Simulation summary

* NiRh2Sb3Te3 [No. 31]: r2SCAN net spin moment 0.00 μB per atom
* 2H-CuFeO2 [No. 194]: PBE net spin moment 0.00 μB per atom; vs observed: CuFeO2 (delafossite, rhombohedral, R-3m): saturation moment per atom = 1.25 μB (powder, in a saturating field, 8 K, pulsed-field magnetization)
* TlSbP2Se6 [No. 4]: r2SCAN+rVV10 net spin moment 0.00 μB per atom
* K2Ra [No. 194]: r2SCAN net spin moment 0.09 μB per atom